Calculated properties

We ran HSE06 on PbMn(SO$_{4}$)$_{2}$ (P4$_{3}$2$_{1}$2) and found that its calculated least direct gap is 5.65 eV and its calculated band gap with spin-orbit coupling is 4.92 eV.

In experiments on KTaO3 (Pm-3m), the smallest direct gap is 4.35 eV (single crystal, spectroscopic ellipsometry). We ran G₀W₀@PBE on perovskite KTO (based on the r2SCAN crystal structure) and found that its calculated least direct gap is 4.40 eV.

When CsNa$_{2}$BiBr$_{6}$ (R3) is calculated with HSE06, the calculated least direct gap is 4.47 eV, the calculated band gap with spin-orbit coupling is 3.22 eV and the calculated least direct gap with spin-orbit coupling is 3.24 eV.

When Ba$_{2}$Ca$_{2}$BiSbSe (I4mm) is calculated with HSE06, the calculated least direct gap is 1.01 eV, the calculated band gap with spin-orbit coupling is 0.56 eV and the calculated least direct gap with spin-orbit coupling is 0.56 eV.

We ran HSE06 on LiBaCaNbO$_{5}$ (P4/nmm) and found that its calculated least direct gap is 4.46 eV, its density is 4.90 g/cm³ and its energy above competing phases is 82 meV/atom.

We ran HSE06 on SrGdCuTe$_{3}$ (Cmcm) and found that its calculated least direct gap is 1.48 eV and its calculated band gap with spin-orbit coupling is 0.96 eV.

We ran HSE06 on SrGe4O9 (P321) and found that its calculated least direct gap is 5.22 eV, its density is 4.84 g/cm³ and its energy above competing phases is -18 meV/atom.

When TlMnSnBr$_{6}$ (P312) is calculated with r2SCAN+U+rVV10, the calculated least direct gap is 0.44 eV and the calculated band gap with spin-orbit coupling is 0.34 eV.

When Hf2GeSeS4 (R3m) is calculated with HSE06, the calculated least direct gap is 1.71 eV and the calculated band gap with spin-orbit coupling is 0.95 eV.

When ScGeTaO$_{6}$ (P4$_{2}$nm) is calculated with r²SCAN, the calculated least direct gap is 2.91 eV and the calculated band gap with spin-orbit coupling is 2.91 eV.

When LiLa2VO6 (P21/c) is calculated with HSE06, the calculated least direct gap is 3.29 eV.

When C$_{9}$H$_{16}$O$_{4}$ (C2/c) is calculated with r2SCAN+rVV10, the calculated least direct gap is 5.69 eV.

We ran GW (G₀W₀@r2SCAN) on H-neodymium orthoborate (remark: 4f levels left out) and found that its calculated least direct gap is 7.89 eV, its quasiparticle weight at valence top is 0.79 and its quasiparticle weight at conduction bottom is 0.85.

We ran HSE06 on MnAsO4·H2O (C2/c) and found that its calculated least direct gap is 3.87 eV.

When I-copper tungsten selenide is calculated with HSE06, the calculated least direct gap is 2.17 eV.

We ran HSE06 on ZnSi$_{2}$O$_{5}$ (P2/c) and found that its calculated least direct gap is 6.36 eV.

When K$_{2}$NaErBr$_{6}$ (P2$_{1}$/c) is calculated with HSE06 (remark: 4f levels left out), the calculated least direct gap is 5.94 eV.

We ran HSE06 on K$_{3}$Co$_{2}$Cl$_{2}$F$_{5}$ (Imm2) and found that its calculated least direct gap is 5.02 eV.

When Li2GaBS4 (I-4) is calculated with HSE06, the calculated least direct gap is 3.98 eV.

We ran HSE06 on TlBa$_{2}$ReN$_{4}$ (P2$_{1}$/m) and found that its calculated least direct gap is 3.13 eV, its calculated band gap with spin-orbit coupling is 2.67 eV and its calculated least direct gap with spin-orbit coupling is 2.97 eV.

When ScCr$_{2}$VO$_{6}$ (R3) is calculated with r2SCAN+U, the calculated least direct gap is 1.58 eV.

We ran HSE06 on silicon ditelluride (I$\bar{4}$2d) and found that its calculated least direct gap is 2.31 eV.

When Rb2LiPa2Se6 (C2/m) is calculated with HSE06, the calculated least direct gap is 1.07 eV.

When RbBi(SeO$_{4}$)$_{2}$ (R$\bar{3}$) is calculated with HSE06, the calculated least direct gap is 4.88 eV, the calculated band gap with spin-orbit coupling is 4.27 eV and the calculated least direct gap with spin-orbit coupling is 4.35 eV.